Simulation summary

[DFT (r2SCAN)] Sc2Ni2B8H (Amm2), no spin: average volume per atom = 8.2 Å^3/atom
[r2SCAN+U] NiTc2O5 (Cc): average volume per atom = 10.9 Å^3/atom
[DFT (PBE)] lithium hexafluorobismuthate (LiBiF6) (#148): average volume per atom = 15.3 Å^3/atom [experiment: volume 13.55 Å³/atom (diffraction)]
[DFT (PBEsol)] Ti2CN (P4/mmm), -1% uniaxial strain along [100]: average volume per atom = 9.5 Å^3/atom
[DFT (r2SCAN)] Cs9Mo6Re5O40 (#1), no spin: average volume per atom = 20.8 Å^3/atom
[r2SCAN+rVV10] Fr3Ra2SbBr4 (P4/mmm): average volume per atom = 40.2 Å^3/atom
[Vashishta (force field)] cubic indium phosphide (#216), +2% biaxial strain in the (111) plane: average volume per atom = 25.9 Å^3/atom [experiment: unstrained InP (F-43m): volume 25.41 Å³/atom (diffraction)]
[optB88-vdW] Sn4C3Ge (#156): average volume per atom = 20.0 Å^3/atom
[DFT (r2SCAN)] vanadium aluminum carbide MAX phase (#194): average volume per atom = 11.8 Å^3/atom
[DFT (PBE)] Eu2PCl (#166): average volume per atom = 27.2 Å^3/atom
[DFT (PBEsol)] α-magnesium hydride (#136), at 2.5 GPa: average volume per atom = 9.6 Å^3/atom [experiment: MgH2 (P42/mnm) at ambient pressure: volume 10.27 Å³/atom (diffraction)]
[DFT (r2SCAN)] MgSn(BO3)2 (#167): average volume per atom = 9.8 Å^3/atom [experiment: MgSn(BO3)2 (R-3): volume 9.55 Å³/atom (diffraction)]
[DFT (r2SCAN)] Ag2Cd(CN)4 (#10): average volume per atom = 18.1 Å^3/atom
[DFT (r2SCAN)] aluminum arsenate (AlAsO4) (#152): average volume per atom = 13.7 Å^3/atom [experiment: volume 13.63 Å³/atom (293 K, diffraction)]
[DFT (r2SCAN)] Li8GdCu (#99): average volume per atom = 20.8 Å^3/atom
[DFT (PBEsol)] BaCaW2O8 (I-4): average volume per atom = 14.8 Å^3/atom
[DFT (r2SCAN)] Heusler ScCo2Ga: average volume per atom = 13.3 Å^3/atom
[r2SCAN+rVV10] Hf2GeTe2 (#160): average volume per atom = 26.4 Å^3/atom
[DFT (LDA)] Sn4SSeTe2 (#12): average volume per atom = 27.3 Å^3/atom
[DFT (PBEsol)] Na (Im-3m): average volume per atom = 36.3 Å^3/atom [experiment: volume 39.49 Å³/atom (293 K, diffraction)]
[DFT (PBE)] NbNiP2 (Pnma): average volume per atom = 13.8 Å^3/atom [experiment: volume 13.78 Å³/atom (diffraction)]
[DFT (r2SCAN)] InGaNAs (#160): average volume per atom = 19.1 Å^3/atom
[DFT (r2SCAN)] BiUO (#129): average volume per atom = 21.5 Å^3/atom
[DFT (LDA)] KLiS (P4/nmm): average volume per atom = 20.0 Å^3/atom